Crystal & Symmetry & System & Method & Remark & Result & observed \\
\hline
cubic TiS2 & Fd-3m & - & GFN1-xTB (tight binding) & - & average volume per atom 18.8 Å3/atom & TiS2 (C2/m): volume = 39.12 Å³/atom (diffraction) \\
Na2CuF4 & P2_1/c & (1 1 -1)-oriented surface, outermost layer NaF, subsurface F, F, NaF and 2 Cu, from the bulk band edges & r2SCAN & - & surface IP 5.71 eV & - \\
Fm-3m VN(100) on R-3m Bi2Te2S(0001) & - & - & r2SCAN+rVV10 & - & shortest interfacial contact distance 3.14 Å & - \\
Y2MgPt3Ga4 & P-4m2 & - & r2SCAN & - & density of states at the Fermi level with spin-orbit coupling 0.50 per eV per atom & - \\
HoMn6Ge6 & P6/mmm & - & r2SCAN & - & n(Ho 5d) per atom summed over filled states 2.5; Ho 5d-band center vs. EF (occupied states) -3.17 eV; n(Mn 3d) per atom summed over filled states 5.9; Mn 3d-band center vs. EF (occupied states) -2.08 eV; n(Ge 4s) per atom summed over filled states 1.4; Ge 4s-band center vs. EF (occupied states) -8.97 eV & - \\
ordered Cd0.6Hg0.4S0.2Te0.8 & R3m & - & PET-OMat-S (machine-learned potential) & - & single-crystal elastic constant C44 12.24 GPa; Voigt-Reuss-Hill Poisson ratio ν_VRH 0.330; speed of sound (longitudinal, polycrystalline) 2.976 km/s; polycrystalline transverse sound velocity 1.498 km/s; θD from the mean sound velocity 153.7 K & - \\
rhombohedral NaScO2(0001)/hexagonal ZnO(10-10) interface & - & - & r2SCAN+rVV10 with HSE06 band edges & - & VBO (NaScO2 − ZnO) -0.0747 eV; CBO (NaScO2 − ZnO) 3.19 eV & - \\
Mg3YTe4 & Cmmm & +3% biaxial strain in the (001) plane & optPBE-vdW & - & density of states within about 0.2 eV of the Fermi energy 0.393 states/eV per atom; strain energy Es 12.84 meV atom⁻¹; half-trace of the in-plane stress tensor (compression negative) 2.389 GPa & - \\
Ca3Fe2Si3O12 & Ia-3d & - & revTPSS & in its own antiferromagnetic order & total magnetic moment per atom 0.00 Bohr magnetons per atom & - \\
MnIrPt2 & P4/mmm & - & WC & not the ground state; doubtful: it includes the strain energy of another functional's geometry & E_f -0.17 eV/atom & - \\
SnGe5 & Imm2 & +3% biaxial strain in the (010) plane & GFN1-xTB (tight binding) & - & average volume per atom 26.4 Å3/atom & - \\
YZn4Ge2 & Cmc2_1 & - & r2SCAN & - & E_f -0.22 eV/atom & - \\